First-principles data

crystal & space group & case & method & remark & result & experiment \\
\hline
BiPt$_5$Pd$_2$ & Pbam, #55 & - & r2SCAN meta-GGA & - & unscreened free-carrier plasma energy ħω_p 3.45 eV; smallest principal value of unscreened ħω_p 3.17 eV; lowest-energy plasmon 21.97 eV; plasmonic quality factor −ε$_1$/ε$_2$ at 633 nm 0.46; solar absorptivity of the opaque material 31 %; daylight transmission at 10 nm thickness 19 % & - \\
Th$_3$N$_4$ & R$\bar{3}$m, #166 & - & HSE06 hybrid DFT & - & calculated smallest direct gap 2.86 eV; calculated E$_{gap}$ with SO coupling 2.28 eV; calculated smallest direct gap including spin–orbit coupling (SOC) 2.76 eV & band gap = 1.7 eV \\
Pd$_2$Co$_3$Fe & P2/m, #10 & - & DFT (PBEsol) & - & enthalpy of formation 0.07 eV per atom & - \\
ScC & Pnma, #62 & - & r2SCAN meta-GGA & - & absorptive part ε$_2$ of the interband dielectric function averaged from 800 to 2500 nm 13 & - \\
NbSi$_2$ contact on AlSb(001) & - & - & r²SCAN with HSE06 band edges & this method failed a lab check: a barrier's change between two contacts on one III–V crystal; this method failed a lab check: a barrier's change between two nitrides or other such compounds on Si or Ge & Φ$_{Bn}$ 0.92 eV; Φ$_{Bp}$ 0.65 eV & - \\
AlScCa$_2$S$_5$ & Cmc2$_1$, #36 & - & r2SCAN meta-GGA & - & spontaneous electric polarisation (P$_s$) 38.2 μC/cm2; ferroelectric switching barrier (upper bound) 171 meV per atom; potential-well depth of the polar phase (upper limit) 159 meV per atom; intrinsic coercive field E$_c$ (upper bound) 87.3 MV/cm; excess energy of the non-polar reference phase over the polar crystal 159 meV per atom & - \\
Pd$_4$YLa & Cmcm, #63 & - & r2SCAN meta-GGA & - & calculated E$_g$ 0.00 eV & - \\
BeHoKF$_6$ & P2$_1$/m, #11 & K 2p3/2 core level & HSE06 hybrid DFT & - & core-level-to-VBM binding energy difference 287.56 eV & - \\
BiAgF$_4$ & P4/mmm, #123 & $\mathrm{S_{F}}$ defect & HSE06 hybrid DFT & - & (+1/0) charge transition level below the CBM 2.96 eV; (0/-1) charge transition level above the VBM 1.64 eV; (0/-1) charge transition level below the CBM 2.17 eV & - \\
B$_2$AsBi & P$\bar{4}$m2, #115 & - & DFT (PBEsol) & - & second-order elastic constant C$_{33}$ 201.1 GPa; second-order elastic constant C$_{44}$ 100.2 GPa; Hill-averaged Poisson ratio 0.181; polycrystalline longitudinal sound velocity 5.405 km s⁻¹; polycrystalline shear wave velocity 3.374 km s⁻¹; θ$_D$ from the mean sound velocity 433.2 K & - \\
RhSi$_2$ & Fm$\bar{3}$m, #225 & cell parameters taken from RhGe$_2$ & PET-MAD-S 1.6 (machine-learned potential) & - & arithmetic mean of the Voigt and Reuss shear moduli 19.34 GPa; Young's modulus E in the Hill approximation 54.68 GPa; second-order elastic constant C$_{11}$ 117.0 GPa; second-order elastic constant C$_{12}$ 99.83 GPa; second-order elastic constant C$_{44}$ 33.01 GPa; Hill-averaged Poisson ratio 0.414 & - \\
GaCrB$_2$O$_6$ & R$\bar{3}$, #148 & - & r2SCAN meta-GGA & - & largest atomic magnetic moment 2.46 Bohr magnetons; magnetization 0.41 T; E(lowest non-FM order) − E(FM) 1 meV per magnetic atom & - \\